- monoclinic Ca3UHf2N6 [C2/m]: r2SCAN formation energy -1.73 eV per atom
- Bi3InSe3Te3 [R3m]: optB86b-vdW (remark: doubtful: it includes the strain energy of another functional's geometry) formation energy -0.30 eV per atom
- cubic Fr2TcBr6 [Fm-3m]: r²SCAN+rVV10 formation energy -1.34 eV per atom
- orthorhombic Mo5Ru3 [Cmmm]: HSE06 formation energy 0.19 eV per atom
- davidlloydite (Zn3(AsO4)2·4H2O): r²SCAN+rVV10 formation energy -1.34 eV per atom
- eta-AuSn4 [Ccce]: PET-MAD (a learned potential that was trained on r²SCAN), at its own relaxed structure and not DFT's formation energy 0.03 eV per atom [observed: AuSn4 (Aea2): formation enthalpy = -39.5 kJ/mol (by solution calorimetry)]
- 75R-carborundum: r2SCAN formation energy -0.30 eV per atom [observed: SiC (phase not stated): formation enthalpy = -15 kcal/mol, or -0.325 eV/atom (298 K)]
- SrMg5 [P6/mmm]: r2SCAN formation energy -0.05 eV per atom
- tetragonal Fe5Ga2Sn [I4/mmm]: MACE-MPA-0 (machine-learned potential) (remark: doubtful: it relaxed to a cell whose proportions differ from the given one's by over 8%) formation energy 0.00 eV per atom
- monoclinic C20H8O2 [P2_1/c]: LDA (remark: doubtful: it includes the strain energy of another functional's geometry) formation energy 0.10 eV per atom
- LaNi [Pnma]: r2SCAN formation energy -0.26 eV per atom [observed: LaNi (Cmcm): formation enthalpy = -49.6 kJ/mol (298 K, high temperature calorimetry)]
- monoclinic Ba2Ca2Au4AsP3 [Cm]: HSE06 formation energy -0.97 eV per atom
- trigonal BaLaCu2As2 [P-3m1]: r2SCAN formation energy -0.98 eV per atom
- orthorhombic K2CuTaSe4 [Fddd]: r²SCAN+rVV10 formation energy -1.09 eV per atom
- orthorhombic Ta2BC [Cmcm]: r2SCAN formation energy -0.74 eV per atom
- hexagonal CeNiPH2 [P6_3/mmc]: r2SCAN formation energy -0.87 eV per atom
- trigonal Fe5Pb [P-3m1]: SCAN (remark: doubtful: it includes the strain energy of another functional's geometry) formation energy 0.19 eV per atom
- orthorhombic Zr2I5Cl [Amm2]: r²SCAN+rVV10 formation energy -1.27 eV per atom
- SrY2S4 [Pnma]: r2SCAN formation energy -2.47 eV per atom
- Bi3InTa4O16 [P1]: HSE06 formation energy -2.27 eV per atom
- orthorhombic Ba2GaSi [Amm2]: r2SCAN formation energy -0.50 eV per atom
- tetragonal Ag2Pd3Zn [P4/mmm]: r²SCAN+rVV10 formation energy -0.28 eV per atom
- RbHf2S4 [P21/m]: r2SCAN formation energy -1.83 eV per atom
- rhombohedral Y6PtO12 [R-3]: r2SCAN formation energy -3.15 eV per atom